According to r2SCAN+rVV10, La5 Se6 Sr1 (C2/m) has an unscreened Drude plasma frequency ħω_p of 4.04 eV, a smallest principal Drude plasma energy ħω_p of 3.83 eV, a lowest-energy plasmon of 11.37 eV, a percentage of solar radiation absorbed by an opaque slab of 48 %, a fraction of daylight transmitted by a 10-nm-thick film of 70 % and a width of the hyperbolic frequency range of 0.00 eV.

According to r2SCAN + spin-orbit coupling, holes in the valence band of brushite (CaHPO4·2H2O) (remark: The holes are so heavy that they may hop rather than move in bands, which the calculation assumes) has a Seebeck coefficient at 900 K and a carrier concentration of 1e+18 cm⁻³ of 842 uV/K, a Seebeck coefficient at 900 K and a carrier concentration of 1e+19 cm⁻³ of 644 uV/K, a Seebeck coefficient at 900 K and a carrier concentration of 1e+20 cm⁻³ of 445 uV/K and a Seebeck coefficient at 900 K and a carrier concentration of 1e+21 cm⁻³ of 244 uV/K.

At the r2SCAN level, Al3 La1 Zn1 (I4mm) shows a density of states at the Fermi level of 0.27 per eV per atom.

In experiments on ZrSnS3 (Pnma), the band gap is 1.16 eV (powder, optical measurement). According to DD-r2SCANH with spin-orbit coupling, ZrSnS3 (Pnma) has a calculated band gap Eg of 1.9 eV.

At the r2SCAN+rVV10 level, Ag1 C1 N1 O1 (P21/m) shows a stiffness matrix element C11 of 35.9 GPa, a stiffness matrix element C12 of 15.4 GPa, a stiffness matrix element C13 of 16.2 GPa, a stiffness matrix element C22 of 41.9 GPa, a stiffness matrix element C23 of 26.3 GPa and a stiffness matrix element C33 of 44.1 GPa.

At the HSE06 + spin-orbit coupling level, GeSe (R-3m) shows an undoped electrical conductivity over relaxation time at 300 K of 0.11 ×10¹⁸ per Ω m s, an undoped electrical conductivity over relaxation time at 600 K of 1.6 ×10¹⁸ per Ω m s and an undoped electrical conductivity over relaxation time at 900 K of 4.8 ×10¹⁸ per Ω m s.

According to r2SCAN with HSE06 band edges, lanthanum substituting for silicon (La(Si)) in sinoite (Si2ON2) (growth conditions most conducive to defect formation) (remark: further charges may be stable) has a defect formation enthalpy with the Fermi energy at midgap of 5.05 eV.

According to r2SCAN, Ba3 Cu2 Ho2 O10 Pt1 (C2/m) has an isochoric specific heat capacity (298 K) of 0.304 J/g·K.

At the HSE06 level, Sc6WO12 (R-3) (on the lattice of Ti6WO12) shows a calculated Eg (direct) of 4.758 eV.

At the r2SCAN level, Rh2 S2 Y7 (Imm2) shows a calculated band gap Eg of 0.0 eV.

At the r2SCAN level, Cu2 Ga1 Hf2 In1 Pd2 (P-4m2) shows a R at λ = 450 nm of 36 %, a R at λ = 550 nm of 43 %, a R at λ = 633 nm of 55 % and a R at λ = 650 nm of 57 %.

At the HSE06 level, silicon substituting for boron (Si(B)) in huntite-type HoAl3(BO3)4 (Wyckoff position 9e at (0.44, 0, 0.5)) (remark: 4f levels left out) shows a transition level (-1/+1) above Ev of 5.37 eV and a transition level (-1/+1) below Ec of 2.16 eV.